{"compound": "Y6FeSb2", "space_group": "P-62m", "method": "r²SCAN+rVV10", "log moment slope with log volume": 1.09, "hydrostatic bulk modulus [GPa]": 62.7}
{"compound": "Ca2Pt4Ge3Bi", "space_group": "P-4m2", "method": "DFT (r2SCAN)", "interband ε2 (3 eV)": 6.7, "interband ε2 (5 eV)": 8.2}
{"compound": "Mg3TeO6", "space_group": "R-3", "method": "DFT (r2SCAN)", "shear modulus [GPa]": 76.9, "Young's modulus [GPa]": 194, "Poisson ratio": 0.26, "density [g/cm³]": 4.47, "hydrostatic bulk modulus [GPa]": 137, "universal anisotropy index": 0.48, "experimental value": "density = 4.45 g/cm³ (single crystal, X-ray density, X-ray diffraction)"}
{"compound": "NiPt2In4", "space_group": "R-3m", "method": "DFT (r2SCAN)", "interband ε2 (3 eV)": 12, "interband ε2 (5 eV)": 5.1}
{"compound": "Hf2CoCuSn2", "space_group": "P3m1", "method": "DFT (r2SCAN)", "field gradient Vzz (Co) [×10²¹ V/m²]": 0.01, "field gradient Vzz (Cu) [×10²¹ V/m²]": 0.65, "field gradient's asymmetry (Cu)": 0.00, "quadrupole coupling size (Cu) [MHz]": 3.46, "highest NQR line (Cu) [MHz]": 1.73}
{"compound": "Sr3NiO4", "space_group": "R-3c", "system": "keeping the Ba3NiO4 lattice", "method": "PBEsol+DMFT", "largest lasting moment of a d shell in the paramagnet [μB]": 1.896, "largest instantaneous moment of a d shell [μB]": 1.935}
{"compound": "Na2OsBr6", "space_group": "P21/c", "method": "r²SCAN+rVV10", "electron mass (normal to the ab plane) [m_e]": 12, "electron mass (along a) [m_e]": 29}
{"compound": "rock-salt CaO", "space_group": "Fm-3m", "system": "-1% biaxial strain in the (110) plane", "method": "DFT (r2SCAN)", "remark": "without LO-TO splitting", "top optical phonon [cm⁻¹]": 316, "experimental value": "unstrained CaO (Fm-3m): highest zone-centre phonon = 311 cm⁻¹"}
{"compound": "Sc6Ni5Pt", "space_group": "Cmmm", "method": "DFT (r2SCAN)", "nearest neighbours (Sc–Ni) [Å]": 2.70, "nearest neighbours (Sc–Pt) [Å]": 2.77}
{"compound": "Sr3AlSn3", "space_group": "C2/m", "method": "DFT (r2SCAN)", "energy of formation [eV per atom]": -0.65}
{"compound": "La2AuAg3", "space_group": "Pmm2", "system": "P = 1 GPa", "method": "DFT (r2SCAN)", "volume [Å³ per atom]": 24.2}
{"compound": "In2GaAlSb2P2", "space_group": "P1", "method": "DFT-PBEsol", "computed band gap [eV]": 0.60}
{"compound": "MgNiFeSnSe4", "space_group": "Pmm2", "method": "r²SCAN+rVV10", "density [g/cm³]": 5.50, "energy above competing phases [meV/atom]": 65, "cohesive energy [eV/atom]": 3.85, "states at Fermi level [per eV per atom]": 0.42}
{"compound": "CsTbZnSe3", "space_group": "Cmcm", "system": "missing terbium atom (v_Tb), growth conditions most conducive to defect formation", "method": "r²SCAN+rVV10 with HSE06 band edges", "remark": "further charges may be stable", "formation energy with Fermi level in mid gap [eV]": 1.27}
{"compound": "Rb4CdP2", "space_group": "R-3m", "method": "DFT-PBEsol", "lowest optical phonon at the zone centre (negative if imaginary) [cm⁻¹]": 38.68}
{"compound": "Ag5PTe6", "space_group": "C2/m", "method": "r²SCAN+rVV10", "width of hyperbolic range [eV]": 0.00, "mean interband ε2 from 800 to 2500 nm": 41}
{"compound": "FeIrAl2", "space_group": "I4/mmm", "method": "DFT (r2SCAN)", "net moment [μB per atom]": 0.00}
{"compound": "V2NiPt5", "space_group": "Pbam", "method": "DFT (r2SCAN)", "states at the Fermi level per eV per atom of its element (V 3d)": 1.63, "states at the Fermi level per eV per atom of its element (Ni 3d)": 1.13, "states at the Fermi level per eV per atom of its element (Pt 5d)": 0.53}
{"compound": "BaPdS2", "space_group": "Cmcm", "system": "nitrogen dopant on a sulfur site (N_S)", "method": "hybrid DFT (HSE06)", "remark": "further charges may be stable", "transition level above valence band (+1/0) [eV]": 0.71, "transition level below conduction band (+1/0) [eV]": 0.48}
{"compound": "TaNiRhPd", "space_group": "Pmmm", "method": "DFT (r2SCAN)", "absorption of a small sphere in water (400 to 700 nm) [μm²/μm³]": 6.5, "absorption of a small sphere in water (700 to 1350 nm) [μm²/μm³]": 2.0}
{"compound": "C20H20Cl2CoN4O10", "space_group": "P-1", "method": "r²SCAN+rVV10", "bulk over shear modulus": 2.55, "longitudinal sound speed [km/s]": 4.14, "transverse sound speed [km/s]": 2.10, "mean sound speed [km/s]": 2.36, "Debye temperature [K]": 327, "minimum lattice thermal conductivity [W/(m K)]": 1.0}
{"compound": "21R-SiC", "system": "phosphorus dopant on a silicon site (P_Si), at (0, 0, 0.62) on Wyckoff site 3a, growth optimized to form this defect", "method": "r²SCAN with HSE06 band edges", "formation energy with Fermi level at valence band top (charge +1) [eV]": -1.38, "formation energy with Fermi level at valence band top (charge 0) [eV]": 1.29}
{"compound": "NbNi2Cu", "space_group": "I4/mmm", "method": "MACE-MPA-0 (machine-learned potential)", "energy of formation [eV per atom]": -0.16}
{"compound": "Cu3Fe4V6O24", "space_group": "P1", "method": "hybrid DFT (HSE06)", "computed band gap [eV]": 3.27}